Hf2ZrN [Cmmm] by PBEsol + SOC -> phonon-limited resistivity at 300 K 23.0 μΩ cm
cubic Mg2PtCu [Fm-3m] by r2SCAN -> phonon-limited resistivity at 300 K 5.6 μΩ cm
hexagonal Mn5Ge3 [P63/mcm] by PBEsol -> phonon-limited resistivity at 300 K 95.0 μΩ cm; vs lab value: resistivity 245 μΩ cm (single crystal, 320 K, PPMS resistivity)
orthorhombic TiTaB2 [Amm2] by r2SCAN -> phonon-limited resistivity at 300 K 12.0 μΩ cm
orthorhombic BaCaCdAg [Amm2] by PBEsol -> phonon-limited resistivity at 300 K 32.5 μΩ cm
orthorhombic Y3HfN4 [Cmmm] by r2SCAN -> phonon-limited resistivity at 300 K 15.4 μΩ cm
tetragonal ScZnAl2 [P4/mmm] by r2SCAN -> phonon-limited resistivity at 300 K 7.5 μΩ cm
tetragonal Ta3Mo5 [P4mm] by PBEsol -> phonon-limited resistivity at 300 K 6.0 μΩ cm
TiNbN2 [Pmma] by r2SCAN -> phonon-limited resistivity at 300 K 33.9 μΩ cm
hexagonal Ca3ZnAl3Sn2 [P-62m] by r2SCAN -> phonon-limited resistivity at 300 K 49.8 μΩ cm
tetragonal Ba4SnP [P4/mmm] by r2SCAN (remark: doubtful) -> phonon-limited resistivity at 300 K 93.7 μΩ cm
Ca4PtZn3 [Pmm2] by PBEsol + SOC -> phonon-limited resistivity at 300 K 30.0 μΩ cm